1. AcPtAl4Si2 in P4/mmm: r2SCAN meta-GGA worst-axis ρ_0λ 48.1 ×10⁻¹⁶ Ω m²
2. BaPbSiS4 in P2_1/m: r²SCAN+rVV10 average volume per atom 25.4 Å3/atom
3. Ca2SnRuO6 in P2_1/c: r2SCAN meta-GGA T_CW -31 K
4. amorphous In45Zn36Sn19 oxide: r²SCAN+rVV10 (remark: a learned potential made the glass) density 6.51 g/cc
5. MgCu2O3 in Pmmn, (010) slab, 9.3 Å film: DFT (PBEsol) calculated electronic band gap 0.00 eV; vs lab value: bulk MgCu2O3 (Pmmn): band gap 1.0 eV
6. GdAl2Si2 in P-3m1: r2SCAN meta-GGA mean Bader charge on gadolinium atoms 1.48 e, mean Bader charge on aluminum atoms 1.80 e, mean Bader charge on silicon atoms -2.55 e
7. Nb2WSeS5 in Cm: r²SCAN+rVV10 K_0 53 GPa
8. Imm2 Cu2SnTe3(010) on F-43m GaAs(100): r²SCAN+rVV10 minimum atom–atom distance between film and substrate 2.29 angstrom, dipole potential step across the interface -0.966 eV
9. La4Y3ScTe8 in R-3m: r²SCAN+rVV10 absorption cross section per particle volume (C_abs/V) for a small sphere immersed in water, 400 to 700 nm 21 μm²/μm³, absorption cross section per particle volume (C_abs/V) for a small sphere immersed in water, 700 to 1350 nm 21 μm²/μm³
10. In2Ga3P3O3 in Pmm2: MACE-MPA-0 (machine-learned potential) lowest optical-branch frequency at the BZ center (negative for an imaginary mode) -68.85 1/cm
11. C2H6N2S in P-1: r²SCAN+rVV10 C44 11.2 GPa, C55 7.1 GPa, C66 5.8 GPa, C14 3.8 GPa, C15 -0.8 GPa, C16 0.7 GPa
12. hcp Tb in P63/mmc: B3LYP (remark: 4f moments left out) m_spin(Tb) 0.34 μB; vs lab value: ordered moment 9.5 μB (hcp, for Tb, neutron diffraction)
13. Ca4Rh2Zn3 in C2/m: r2SCAN meta-GGA Im ε_inter at ħω = 3 eV 7.3, Im ε_inter at ħω = 5 eV 3.8
14. FeAl3O6 in R3, temperature: 300: Boltzmann equation in r²SCAN+U r2SCAN+U BTE mode-averaged phonon linewidth normalized by frequency at 300 K 1.02 %, κ_C/(κ_P + κ_C) at T = 300 K (r2SCAN+U phonon BTE) 2.43 %
15. Cs2MgPu2Se6 in C2/m: HSE06 hybrid DFT calculated minimum direct band gap 1.33 eV
16. Ba2SrMoO6 in Fm-3m: PET-MAD-S 1.6+D3(BJ) (machine-learned potential) K_0 41 GPa